Computed values

r2SCAN shifted to the HSE06 gap predicts that monoclinic GaAlO$_{3}$ has a long-wavelength refractive index of 1.77, a high-frequency dielectric constant ε$_{∞}$ of 3.13, a refractive index at 589 nm of 1.79, a double refraction at long wavelengths of 0.024, a birefringence at 589 nm of 0.027 and a V-number of 58.

r2SCAN gives Zn$_{2}$SnS$_{4}$ [#121] (remark: signs depend on the cell's orientation) a Pockels tensor component r$_{63}$ of 3.69 pm/V and a Pockels tensor component r$_{41}$ of 3.33 pm/V.

HSE06 gives FeIrBr$_{6}$ [#163] a theoretical direct gap E$_{g}$^dir of 1.96 eV.

r2SCAN predicts that Mg$_{2}$Ag$_{5}$Au$_{5}$ [#12] has a theoretical band-gap energy (incl. SOC) of 0.00 eV.

PBEsol gives Na$_{4}$BaSr$_{3}$As$_{4}$ [#215] (remark: doubtful) a harmonic mean of the directional hole effective masses of 1.483 m₀.

In the lab, NbSe2 (P63/mmc) shows a Debye temperature of 224 K (layered hexagonal, single crystal, calorimetric, specific heat). r2SCAN+rVV10 gives 2H-niobium diselenide (remark: metallic, and in good metals electrons carry most of the heat) a ratio of bulk modulus to shear modulus of 1.65, a P-wave velocity V$_{P}$ of 3.60 km/s, a v$_{t}$ of 2.08 km/s, an average sound velocity of 2.31 km/s, a θ$_{D}$ of 245 K and an amorphous limit of the lattice thermal conductivity of 0.55 W/mK.

HSE06 predicts that Li6TiI8 [R-3m] has a magnitude of the largest Ti magnetic moment within atomic spheres of 1.70 μ_B.

HSE06 predicts that NiPtSe$_{4}$ [#10] has a theoretical band gap of the monolayer of 0.76 eV.

r2SCAN gives Zr$_{2}$IrAl$_{3}$ [#194] a density of states at the Fermi energy including spin-orbit interaction of 0.57 per eV per atom and an E$_{coh}$ with spin-orbit coupling of 5.56 eV/atom.

r2SCAN gives Au2Sb [Cmcm] an Au 5d partial density of states at the Fermi level per eV per Au atom of 0.11, a Sb 5s partial density of states at the Fermi level per eV per Sb atom of 0.036 and a Sb 5p partial density of states at the Fermi level per eV per Sb atom of 0.62.

r2SCAN with HSE06 band edges gives the Ni interstitial in ferroelectric orthorhombic hafnium oxide (Δμ at the growth limit of lowest defect ΔH$_{f}$) (remark: further charges may be stable) a defect formation energy of the +4 charge state for E$_{F}$ at the valence band edge of -4.18 eV, a defect formation energy of the +3 charge state for E$_{F}$ at the valence band edge of -3.52 eV, a defect formation energy of the +2 charge state for E$_{F}$ at the valence band edge of -2.45 eV, a defect formation energy of the 0 charge state for E$_{F}$ at the valence band edge of 4.08 eV and a defect formation energy of the -1 charge state for E$_{F}$ at the valence band edge of 9.25 eV.

HSE06 gives the (001) Ag$_{2}$MgSiSe$_{3}$S surface [#8] (half a layer of Ag termination above Se, from the bulk band edges) a surface electron affinity of 3.55 eV.

SG4 predicts that CaLa$_{2}$ZrO$_{6}$ [#146] has a m$_{e}$* of 0.97 m₀.

r2SCAN+rVV10 predicts that InZrI$_{6}$ [#5] has an in-plane effective electron mass m*$_{e}$,∥ of 1.6 m₀, an electron density-of-states effective mass of 5.5 m₀, a 300 K effective density of conduction-band states N$_{C}$ of 3.2e+20 cm⁻³, a gap to the next-higher conduction band in the same spin channel of 0.59 eV, a hole mass of 1.8 m₀ and an intralayer hole effective mass of 1.2 m₀.

r2SCAN gives La$_{2}$NpN$_{4}$ [#55] an absolute value of the spin moment μ$_{S}$ at the Np site (SOC included) of 0.95 μ_B.

r2SCAN+U gives Ca$_{2}$CuWO$_{6}$ [#14] an antiferromagnetic-to-paramagnetic transition temperature of 13 K, a magnetic transition temperature (MFA) of 23 K, a θ$_{CW}$ of -25 K, a bandwidth of spin-wave excitations of 12 meV, a spin-wave velocity along the fastest direction of 12 km/s and a minimum spin-wave velocity of 3.5 km/s.